DFT results

| Compound | Symmetry | System | Theory | Remark | Result | experiment |
|---|---|---|---|---|---|---|
| amorphous Ge17As8Se75 | - | - | r2SCAN+rVV10 | a learned potential made the glass | density ρ 4.17 g/cm³ | - |
| monoclinic AlNbO4 | - | - | hybrid DFT (HSE06) | - | computed minimum direct energy gap 5.37 eV | - |
| orthorhombic AgPS4Zn | Pna21 | - | hybrid DFT (HSE06) | - | computed bandgap energy 3.40 eV | band gap 2.76 eV (powder, optical gap) |
| orthorhombic Be3HgS2Se2 | Pmm2 | -0.8% isotropic strain within the (001) plane | DFT (r2SCAN) | - | lowest zone-centre optic mode frequency (negative when imaginary) 26.42 1/cm; mean high-frequency relative permittivity 6.326; zero-frequency electronic refractive index (directional average) 2.515 | - |